YSc3Se6 in P21/m, Zr on Y's site, in the growth that favours it most / r2SCAN with HSE06 band edges / formation energy (charge +1, Fermi level at VBM) -0.28 eV / formation energy (charge 0, Fermi level at VBM) 0.81 eV
MoPt2-type VPt<sub>2</sub>, (1 1 0) facet, top layer VPt<sub>2</sub>, then VPt<sub>2</sub> / r2SCAN meta-GGA / direction-averaged surface stress (tensile positive) 2.3 N/m
PtF<sub>4</sub> (platinum fluoride) in No. 43 / r2SCAN meta-GGA / density-of-states mass of conduction electrons 11 mₑ / effective density of states in the conduction band at 300 K 9.6e+20 cm⁻³ / splitting between the lowest and second-lowest conduction bands 0.41 eV / valence-band hole effective mass 12 mₑ / m<sub>dh</sub>* 16 mₑ / effective density of states in the valence band at 300 K 1.5e+21 cm⁻³
LaPdAuZn in R3m / r2SCAN meta-GGA / interband contribution to ε<sub>2</sub> at 3 eV 9.8 / interband contribution to ε<sub>2</sub> at 5 eV 5.7
CaAl2O4 in P21/c / HSEsol / cell volume per atom 12.2 A^3/atom [measured: volume = 12.76 Å³/atom (diffraction)]
Nd2ScSi2 in P4/mbm / r2SCAN meta-GGA / elastic shear modulus 56 GPa / elastic modulus (E) 136 GPa
delafossite AgScO<sub>2</sub> in No. 166, Sc on the Ag site / r2SCAN with HSE06 band edges / charge-state transition level (+1/+2) referenced to the VBM 2.00 eV / charge-state transition level (+1/+2) under the CBM 1.52 eV / charge-state transition level (0/+1) referenced to the VBM 2.49 eV / charge-state transition level (0/+1) under the CBM 1.02 eV / charge-state transition level (−1/0) referenced to the VBM 3.38 eV / charge-state transition level (−1/0) under the CBM 0.13 eV
Li<sub>2</sub>AlO(BO<sub>3</sub>) in No. 14 / r2SCAN meta-GGA / cell volume per atom 10.1 A^3/atom [measured: volume = 10.18 Å³/atom (293 K, diffraction)]
Ta5Rh4Pt in P4/mmm / r2SCAN meta-GGA / elastic constant C<sub>11</sub> 424 GPa / elastic constant C<sub>12</sub> 152 GPa / elastic constant C<sub>13</sub> 185 GPa / elastic constant C<sub>33</sub> 435 GPa / elastic constant C<sub>44</sub> 122 GPa / elastic constant C<sub>66</sub> 35.4 GPa
Co-Ag compound CoAg in No. 166, -0.8% equibiaxial strain in (0001) / PBEsol+DMFT / largest persistent d-electron local moment in the paramagnet 1.427 μB / maximum short-time (τ = 0) d-shell moment 1.796 μB / mass enhancement factor 5.245
MgAl<sub>2</sub>Te<sub>2</sub>Se<sub>2</sub> in No. 5, electron carriers / HSE06 + SOC / thermopower at 600 K for a doping level of 1e+18 cm⁻³ -444 μV K⁻¹ / thermopower at 600 K for a doping level of 1e+19 cm⁻³ -252 μV K⁻¹ / thermopower at 600 K for a doping level of 1e+20 cm⁻³ -105 μV K⁻¹
K<sub>2</sub>CeInCl<sub>8</sub> (potassium cerium indium chloride) in No. 10 / r2SCAN+U / Ce magnetic moment 0.99 μB
CaP<sub>2</sub>N<sub>4</sub> in No. 9 / r2SCAN meta-GGA / elastic constant C<sub>11</sub> 160 GPa / elastic constant C<sub>12</sub> 65.5 GPa / elastic constant C<sub>13</sub> 127 GPa / elastic constant C<sub>22</sub> 170 GPa / elastic constant C<sub>23</sub> 93.2 GPa / elastic constant C<sub>33</sub> 266 GPa
Fm-3m Al(111) on Pm-3m RuAl(111) / r2SCAN+rVV10 / W<sub>sep</sub> 5.21 J m⁻² / shortest interatomic distance across the interface 2.39 angstrom / contact potential difference Φ(film) − Φ(substrate) -0.41 eV
CoNiB<sub>2</sub> (cobalt nickel boride) in No. 31 / DFT (PBEsol) / D(E) averaged from about 0.2 eV below to about 0.2 eV above E<sub>F</sub> 0.456 states/eV per atom / Voigt–Reuss–Hill shear modulus 139.5 GPa / Hill Young's modulus E<sub>H</sub> 363.0 GPa / ν<sub>H</sub> 0.301 / polycrystalline longitudinal sound velocity 8.082 km s⁻¹ / transverse elastic wave velocity in the polycrystal 4.310 km s⁻¹
Ca<sub>2</sub>MgF<sub>6</sub> (calcium magnesium fluoride) in No. 136 / r2SCAN meta-GGA / elastic constant C<sub>11</sub> 99.6 GPa / elastic constant C<sub>12</sub> 76.7 GPa / elastic constant C<sub>13</sub> 56.4 GPa / elastic constant C<sub>33</sub> 159 GPa / elastic constant C<sub>44</sub> 26.7 GPa / elastic constant C<sub>66</sub> 76.9 GPa
Sc2SnSe4 in Cmcm / r2SCAN meta-GGA / E<sub>hull</sub> 44 meV atom⁻¹ / cohesive energy 4.55 eV/atom / density 5.08 g cm⁻³ / formation energy per atom including spin-orbit coupling -1.489 eV/atom
ordered Cs<sub>0.5</sub>K<sub>0.5</sub>CaBi in No. 99 / r2SCAN+rVV10 / E<sub>hull</sub> 14 meV atom⁻¹ / cohesive energy 2.76 eV/atom / density 4.36 g cm⁻³ / formation energy per atom including spin-orbit coupling -0.867 eV/atom
Pu<sub>2</sub>Pt<sub>3</sub>Si<sub>5</sub> (plutonium platinum silicide) in No. 72 / r2SCAN meta-GGA / minimum platinum–silicon bond distance d<sub>min</sub> 2.40 angstrom / minimum plutonium–silicon bond distance d<sub>min</sub> 3.00 angstrom
amorphous Si53Sr40Sc7 oxide / r2SCAN meta-GGA (remark: a learned potential made the glass) / theoretical E<sub>g</sub> including tail states 4.506 eV
TaVF<sub>6</sub> (tantalum vanadium fluoride) in No. 166 / GW (G₀W₀@r2SCAN) / theoretical minimum direct energy gap 3.12 eV / separation of the spin-resolved valence band edges E<sub>v</sub>↑ and E<sub>v</sub>↓ 0.32 eV / energy separation between the spin-up and spin-down conduction band minima 0.51 eV / quasiparticle renormalization factor Z at the VBM 0.69 / quasiparticle renormalization factor Z at the CBM 0.70
Sr-Ag-Au compound Sr<sub>2</sub>AgAu in No. 26 / r2SCAN meta-GGA / lightness in the CIE L*a*b* color space 79 / a* value 4 / colour coordinate b* 5 / CIE 1976 a,b chroma 6
Ca<sub>2</sub>ScSbO<sub>6</sub> in No. 14, hole transport / r2SCAN + SOC / thermopower at 300 K for a doping level of 1e+18 cm⁻³ 769 μV K⁻¹ / thermopower at 300 K for a doping level of 1e+19 cm⁻³ 571 μV K⁻¹ / thermopower at 300 K for a doping level of 1e+20 cm⁻³ 374 μV K⁻¹ / thermopower at 300 K for a doping level of 1e+21 cm⁻³ 186 μV K⁻¹
CsUCl<sub>4</sub> (cesium uranium chloride) in No. 15 / r2SCAN+U / ΔH<sub>f</sub> -2.25 eV/atom